First-principles data

| compound | symmetry | case | functional | result | measured |
|---|---|---|---|---|---|
| PoSn | No. 216 | (110) surface plane, film 5.1 angstroms in thickness | PBEsol | surface electron affinity 3.73 eV | - |
| iron nickel arsenide (FeNiAs) | No. 129 | - | r2SCAN | resistivity times mean free path along worst axis 12.0 ×10⁻¹⁶ Ω m²; spin polarisation of current 40 % | - |
| PSbSiZn | No. 24 | - | PET-OMAD-S+D3(BJ) (machine-learned potential) | bulk modulus 73 GPa | - |
| lanthanum bismuth oxide (La2BiO5) | No. 5 | - | HSE06 | electronic permittivity 4.37; refractive index 2.09; birefringence 0.077; reflectance below the gap 0.124; electronic polarisability 17.1 Å³ per formula unit | - |
| Fe-Ni-Al compound Fe2NiAl | No. 71 | - | r2SCAN | site moments (Fe) 2.74 μB; site moments (Ni) 0.56 μB; site moments (Al) -0.09 μB | - |
| MnSn(BO3)2 | R-3 | - | Boltzmann equation in r²SCAN+U | share of the lattice thermal conductivity that is tunnelling between modes at 300 K by the Boltzmann equation in r2SCAN+U 2.15 %; mean width of the phonons, as a share of their frequency, at 300 K by the Boltzmann equation in r2SCAN+U 1.18 % | - |
| F21H3Rb2Ti4 | No. 2 | - | r2SCAN | energy above hull 0.0 meV/atom; cohesive energy 4.76 eV/atom; density 2.84 g/cm³ | - |
| AuGeP2 | No. 122 | - | r²SCAN+D3(BJ) | density of states within about 0.4 eV of the Fermi level 0.418 states/eV per atom | - |
| Ti5VAl2C4 | P3m1 | - | PBEsol | lowest optical phonon at the zone centre (negative if imaginary) 78.76 cm⁻¹; resistivity from phonons at 300 K (in the basal plane) 24.41 μΩ cm; resistivity from phonons at 300 K (along c) 101.4 μΩ cm; electron-phonon coupling constant λ 0.273; electrons' mean free path at 300 K 8.893 nm | - |
| silver nickel telluride (AgNi2Te3) | No. 164 | - | r2SCAN | absorption of a small sphere in water (400 to 700 nm) 19 μm²/μm³; absorption of a small sphere in water (700 to 1350 nm) 3.8 μm²/μm³ | - |
| Sc2ZrOs3Si3 | Amm2 | - | r2SCAN | net spin moment (with spin-orbit coupling) 0.12 μB per formula unit | - |
| ilmenite-type TiSnO3 | R-3 | - | HSE06 | calculated least direct gap 2.37 eV; calculated band gap with spin-orbit coupling 1.90 eV | band gap = 1.82 eV (powder, diffuse reflectance) |